Within PBEsol, Li2ZnTi3O8 (space group P213, #198) (remark: without LO-TO splitting) is found to have an ω_max(Γ) of 714 1/cm.
Au2GaBi (space group Pmmn, #59) was studied in r2SCAN (remark: metallic, and in good metals electrons carry most of the heat), where its Pugh's ratio B/G equals 5.29, its longitudinal wave velocity equals 2.94 km/s, its transverse speed of sound equals 1.14 km/s, its mean sound velocity vm equals 1.30 km/s, its Debye temperature equals 137 K and its minimum lattice thermal conductivity κ_min equals 0.37 W/m-K.
Within r2SCAN+SOC, holes in ZrNb3O6 (space group R-3) (remark: The undoped crystal's own electrons and holes change the coefficient by 10 μV/K or more up to 10¹⁸ per cm³ at 900 K, and the second set's often at heavier doping and lower temperature too. Those values hang on the gap, and on giving electrons and holes the same relaxation time. r2SCAN usually makes a gap too narrow. HSE06 gives these bands a gap of 1.93 eV) is found to have a Seebeck coefficient at room temperature and a carrier concentration of 1e+18 cm⁻³ of 623 μV/K, a Seebeck coefficient at room temperature and a carrier concentration of 1e+19 cm⁻³ of 425 μV/K, a Seebeck coefficient at room temperature and a carrier concentration of 1e+20 cm⁻³ of 231 μV/K and a Seebeck coefficient at room temperature and a carrier concentration of 1e+21 cm⁻³ of 71 μV/K.
Within r2SCAN, Sc2InN2 (space group Pmmn, #59) is found to have a formation energy of -1.73 eV atom⁻¹.
Within r2SCAN, HfMn3Rh4 (space group Im-3m, #229) is found to have a bulk modulus B of 185 GPa.
Within PET-OMAD-S (machine-learned potential), cubic BaNbO3 (under biaxial strain of -2% in the (110) plane) is found to have a mean atomic volume of 13.3 A^3/atom. Experiment gives unstrained BaNbO3 (Pm-3m) a volume of 13.18 Å³/atom (diffraction).
Within r2SCAN, VMnIrRh (space group Pmmm, #47) ((001) plane strained biaxially by +4.5%, remaining dimensions unchanged) (remark: doubtful) is found to have a magnetic moment of 0.58 Bohr magnetons per atom.
Cs3MgCd2Cl9 (space group P-3m1, #164) was studied in HSE06, where its computed VBM–CBM gap equals 4.00 eV.
Within r2SCAN, Ca3Ni7C2 (space group R-3m, #166) is found to have a bulk modulus B of 117 GPa.
Nb4VCN4 (space group P-6m2) was studied in r2SCAN, where its electron-phonon resistivity at 300 K equals 23.5 uOhm cm.
Within r2SCAN+rVV10, PrNdCl3 (space group C2/m, #12) (remark: 4f levels left out) is found to have a distance to the convex hull of 0.0 meV/atom and a density ρ of 4.51 g/cm3.
HfSnSe4 (space group P2/m) was studied in r2SCAN+rVV10, where its dNN(Hf–Se) equals 2.67 angstrom and its dNN(Sn–Se) equals 2.69 angstrom.